Formula	Symmetry	Case	Theory	Remark	Result	lab value
Mg1 Mn1 Nb6	Pm-3, No. 200	-2.4% strain applied along the [111] axis	DFT-PBEsol	-	strain energy Es 2.976 meV per atom; longitudinal stress in uniaxial tension (+) or compression (−) -2.325 GPa	-
Cs1 Hg1 Se3 Y1	Cmcm, No. 63	-	evGW0@r²SCAN	-	theoretical direct band gap 2.727 eV	band gap = 2.54 eV (single crystal, (001) face, single-crystal optical absorption)
Al3 Cs1 F12 Rb2	R-3m, No. 166	-	DFT-r2SCAN	-	average Cs Bader charge 0.92 e; average Rb Bader charge 0.94 e; average Al Bader charge 2.64 e; average F Bader charge -0.89 e	-
C2 Ni1 Pa2	I4/mmm, No. 139	-	DFT-r2SCAN	-	plasma frequency 3.33 eV; Fermi-surface rms average of vF 3.75 ×10⁵ m/s; resistivity–mean free path product (ρλ) 17.9 ×10⁻¹⁶ Ω m²; minimum plasma energy ħω_p 2.09 eV; ħω_p (max) 3.80 eV; resistivity scaling figure of merit ρλ for the best axis 14.6 ×10⁻¹⁶ Ω m²	-
O6 Rb2 Se2 Sr1	R-3m, No. 166	-	r²SCAN+SOC	-	valence-band spin-splitting energy 0.00 meV; linear-in-k valence-band spin-splitting parameter 0.00 eV Å; magnitude of the conduction-band spin splitting 0.00 meV; conduction-band spin-splitting constant α 0.00 eV Å	-
K2 Na1 Np1 O4	P2/m, No. 10	-	r²SCAN+U	-	magnitude of ms(Np) with SOC 1.63 μ_B; net spin moment μS from a spin-orbit calculation 1.90 μB per formula unit	-
TiO2 (112) (I4_1/amd) on top of tetragonal Ga2AsP (100) [zincblende (110)], fit 3	-	-	r²SCAN+rVV10 with HSE06 band edges	-	VBO (TiO2 − Ga2AsP) -3.29 eV; CBO (TiO2 − Ga2AsP) -1.45 eV	-
Cd2 Mg1 O3	Cc, No. 9	hole-type charge carriers	r²SCAN+SOC	The undoped crystal's own electrons and holes change the coefficient by 10 μV/K or more up to 10¹⁸ per cm³ at 900 K, and the second set's often at heavier doping and lower temperature too. Those values hang on the gap, and on giving electrons and holes the same relaxation time. r2SCAN usually makes a gap too narrow. HSE06 gives these bands a gap of 2.01 eV	absolute Seebeck coefficient S(T = 900 K) at doping level N = 1e+18 cm⁻³ 317 uV/K; absolute Seebeck coefficient S(T = 900 K) at doping level N = 1e+19 cm⁻³ 640 uV/K; absolute Seebeck coefficient S(T = 900 K) at doping level N = 1e+20 cm⁻³ 451 uV/K; absolute Seebeck coefficient S(T = 900 K) at doping level N = 1e+21 cm⁻³ 256 uV/K	-
magnesium perchlorate (Mg(ClO4)2)	P2_1/c, No. 14	-	DFT-r2SCAN	without LO-TO splitting	ω_max(Γ) 1286 1/cm	-
MoTe2/WTe2 bilayer	-	-	r²SCAN+rVV10 with HSE06 band edges	this method failed a lab check: barrier for holes	VBO (WTe2 − MoTe2) 0.319 eV	-
Al1 Ba1 Sn1	P6_3/mmc, No. 194	-	DFT-r2SCAN	-	C_abs/V of a small sphere in water (400–700 nm) 12 μm²/μm³; C_abs/V of a small sphere in water (700–1350 nm) 5.9 μm²/μm³	-
Sc3ZnAl2	P4/mmm	-	DFT-r2SCAN	-	a-axis length 3.313 Å; unit cell dimension c 10.38 Å; mass density 3.708 g/cm3; mean NN distance 2.899 Å	-
Be5 Pt1	F-43m, No. 216	hole-type charge carriers	HSE06+SOC	-	absolute Seebeck coefficient S(T = 900 K) at doping level N = 1e+18 cm⁻³ 130 uV/K; absolute Seebeck coefficient S(T = 900 K) at doping level N = 1e+19 cm⁻³ 157 uV/K; absolute Seebeck coefficient S(T = 900 K) at doping level N = 1e+20 cm⁻³ 227 uV/K; absolute Seebeck coefficient S(T = 900 K) at doping level N = 1e+21 cm⁻³ 96 uV/K	-
As1 K1 O6 Sn2	Amm2, No. 38	6 GPa	WC	-	harmonic average of the effective mass of holes over crystal directions 1.614 m_0	-
Ge2 Se5 Sr2	P2_1/c, No. 14	-	r²SCAN+rVV10	-	conduction-band effective mass 0.50 m_0	-
Ag4 Pt1 Sn1	C2/m, No. 12	-	PET-OMat-S (machine-learned potential)	-	Voigt–Reuss–Hill shear modulus 23.85 GPa; Young's modulus (Voigt–Reuss–Hill average) 66.14 GPa; Poisson's ratio from the Hill-averaged bulk and shear moduli 0.386; longitudinal wave velocity of the polycrystalline aggregate 3.371 km/s; polycrystalline transverse sound velocity 1.451 km/s; Debye characteristic temperature from elastic data 185.5 K	-